DFT results

According to PBEsol, Sr3SSe2 (space group No. 164) (+1% uniaxial strain along [1-100], other dimensions held) has a lowest optical-branch frequency at the BZ center (negative for an imaginary mode) of 78.00 cm-1.
According to r2SCAN, WCrCoIr (space group No. 47) has an imaginary part of the interband dielectric function at 0.5 eV of 48, an imaginary part of the interband dielectric function at 0.75 eV of 44, an imaginary part of the interband dielectric function at 1 eV of 35, an imaginary part of the interband dielectric function at 1.25 eV of 33, an imaginary part of the interband dielectric function at 1.5 eV of 36 and an imaginary part of the interband dielectric function at 2 eV of 42.
At the HSE06 level, MnNbOF5·4H2O (space group P21) shows a largest magnitude of the magnetisation integrated over one Mn-centred atomic sphere of 4.24 Bohr magnetons.
At the r2SCAN level, La3ScZn4 (space group No. 123) shows a real part of the dielectric constant at a wavelength of 633 nm of -6.6 and an imaginary part of the dielectric function at 633 nm of 19.
At the r2SCAN+rVV10 level, C6H8BrNO (space group No. 14) shows a N 2p electron count per atom (filled states) of 3.9, an occupied N 2p band centre relative to the VBM of -8.14 eV, a Br 4p electron count per atom (filled states) of 5.7 and an occupied Br 4p band centre relative to the VBM of -0.97 eV.
At the vdW-DF2 level, Rb2AsOF5 (space group No. 107) shows an electron effective mass m* of 0.94 m_e.
Experiment gives SnSe (cubic pi-SnS type, 64 atoms per cell, P213) a band gap of 1.28 eV (nanostructure, UV-vis-NIR absorption). Experiment gives SnSe (orthorhombic (GeS-type, Pnma)) a smallest direct gap of 1.07 eV (single crystal, 20 K, photoreflectance). At the HSE06 level, π-phase SnSe shows a theoretical minimum direct energy gap of 1.61 eV and a theoretical E_gap with SO coupling of 1.52 eV.
At the r2SCAN level, Y4ScMg3 (space group No. 123) shows a density of states at the Fermi energy of 1.10 per eV per atom.
According to r2SCAN, Na2MgNpS4 (space group No. 10) has a ΔE_f of -1.71 eV atom⁻¹.
At the r2SCAN+rVV10 level, RbLiPuTe3 (space group No. 63) shows an energy separation to the next valence band of the same spin of 0.01 eV.
According to r2SCAN+U, MgNiCoF6 (space group No. 163) has a stiffness coefficient c11 of 185 GPa, a stiffness coefficient c12 of 88.2 GPa, a stiffness coefficient c13 of 85.3 GPa, a stiffness coefficient c33 of 129 GPa, a stiffness coefficient c44 of 65.1 GPa and a stiffness coefficient c15 of -0.7 GPa.
According to r2SCAN, La2TiPt3Si4 (space group No. 115) has a R(450 nm) of 46 %, a R(550 nm) of 51 %, a R(633 nm) of 49 % and a R(650 nm) of 50 %.